B1 scandium monosulfide, +2% biaxial strain in the (111) plane; GGA-PBEsol; minimum optical phonon frequency ω$_{min}$ at the Γ point (imaginary modes negative) 312.2 cm^-1; 300 K lattice-scattering resistivity along c 31.99 μΩ-cm; λ 0.863; electronic mean free path at T = 300 K 2.773 nm [measured: unstrained ScS (Fm-3m): resistivity = 20 μΩ cm (300 K); unstrained ScS (rocksalt, Fm-3m): electron–phonon coupling constant = 0.61 (ceramic, by McMillan's formula, specific heat with McMillan formula)]
trigonal GaIn$_2$N$_3$ (P$\bar{3}$m1, trigonal), +3% biaxial strain in the (0001) plane; GFN1-xTB (tight binding); minimum optical phonon frequency ω$_{min}$ at the Γ point (imaginary modes negative) 73.02 cm^-1
tetragonal VWGe$_2$Si$_2$ (P4/mmm, tetragonal); GGA-PBEsol; minimum optical phonon frequency ω$_{min}$ at the Γ point (imaginary modes negative) 139.3 cm^-1; basal-plane resistivity due to electron-phonon scattering at 300 K 14.92 μΩ-cm; 300 K lattice-scattering resistivity along c 46.26 μΩ-cm; λ 0.174; electronic mean free path at T = 300 K 11.46 nm
L12 Cu$_3$Pt, +1.5% biaxial strain in the (111) plane; SevenNet-l3i5 (machine-learned potential); minimum optical phonon frequency ω$_{min}$ at the Γ point (imaginary modes negative) 116.9 cm^-1